Simulation summary

- VSiF6 (#148): r2SCAN+U magnetization 0.38 T
- Y2Ag2Te3S (Cm): DFT-r2SCAN (remark: signs depend on the cell's orientation) SHG coefficient d11 -73.3 pm/V, SHG coefficient d33 64.6 pm/V, SHG coefficient d12 -24.4 pm/V, SHG coefficient d32 18.9 pm/V, SHG coefficient d13 14.5 pm/V, SHG coefficient d31 11.3 pm/V
- Cs3ZnH5 (I4/mcm), holes: r2SCAN + spin-orbit coupling Seebeck coefficient at 600 K and a carrier concentration of 1e+18 cm⁻³ 560 μV K⁻¹, Seebeck coefficient at 600 K and a carrier concentration of 1e+19 cm⁻³ 363 μV K⁻¹, Seebeck coefficient at 600 K and a carrier concentration of 1e+20 cm⁻³ 179 μV K⁻¹, Seebeck coefficient at 600 K and a carrier concentration of 1e+21 cm⁻³ 60 μV K⁻¹
- Rh3Sn4 intermetallic, (100) film, about 12 Å thick, with Cu for the outermost Rh: DFT-HSE06 DOS within ~0.2 eV of EF 0.466 states/eV per atom
- stannite-type SnHgCu2S4, substitutional antimony on the tin site, in the growth that favours it most: r2SCAN with HSE06 band edges E_form (EF at midgap) 0.65 eV
- PdNi2 intermetallic (#69): DFT (LDA) DOS within ~0.4 eV of EF 1.573 states/eV per atom, spin polarisation near the Fermi level -58.63 %, largest local magnetic moment (spin contribution) 0.690 Bohr magnetons
- SrPt intermetallic (#194): DFT-r2SCAN ρλ along the worst axis 49.6 ×10⁻¹⁶ Ω m²
- chalcopyrite cadmium germanium phosphide (#122): DFT-HSE06 calculated width of the largest electronic gap close to EF 1.669 eV, calculated HOMO-LUMO energy gap ΔEHL 1.669 eV [experiment: band gap = 1.8 eV]
- SrAs (P-62m), O on As's site, site 4h at 1/3 2/3 0.21, in the growth that favours it most: r2SCAN+rVV10 with HSE06 band edges (remark: further charges may be stable) E_form (EF at midgap) 1.89 eV
- Ba2NpVO6 (barium neptunium vanadium oxide) (#12): r2SCAN+U Np spin moment magnitude (with SOC) 1.66 Bohr magnetons, V spin moment magnitude (with SOC) 1.47 Bohr magnetons
- non-crystalline HfO2-TiO2 (44 mol% TiO2, balance HfO2): r2SCAN+rVV10 (remark: a learned potential made the glass) minimum thermal conductivity κ_min at 300 K from the Cahill model 0.98 W m⁻¹ K⁻¹, glass-limit thermal conductivity from Cahill's formula for T ≫ ΘD 1.1 W m⁻¹ K⁻¹, longitudinal sound velocity 4.98 km s⁻¹, shear wave speed 2.66 km s⁻¹
- BaZnSnF6 (P3): DFT-r2SCAN B/G 2.18, vl 3.84 km s⁻¹, sound velocity vT (shear mode) 2.05 km s⁻¹, Debye velocity 2.29 km s⁻¹, Debye temperature θD 277 K, amorphous limit of the lattice thermal conductivity 0.73 W m⁻¹ K⁻¹
- FeAsS (P21/c): DFT-r2SCAN highest lattice vibrational frequency 484 cm^-1, ωLO,max at Γ 484 cm^-1, first moment of the normalized phonon density of states 283 cm^-1, first-moment Debye temperature 544 K, max. phononic bandgap width 0 cm^-1, zero-point energy correction 52.7 meV atom⁻¹
- TbPdZn (P-62m): DFT-r2SCAN nearest-neighbour Pd–Zn distance 2.64 Å, nearest-neighbour Tb–Pd distance 2.92 Å
- LiHC2O2 (#2): DFT-r2SCAN calculated smallest direct band-gap energy Eg,dir 3.73 eV
- Au3ScO6 (gold scandium oxide) (#2), substitutional fluorine on the oxygen site, site 2i at 0.24 0.69 0.15, in equilibrium with the phases into which the crystal would decompose: r2SCAN with HSE06 band edges (remark: further charges may be stable) formation energy at the VBM for charge state +1 0.59 eV, formation energy at the VBM for charge state 0 1.95 eV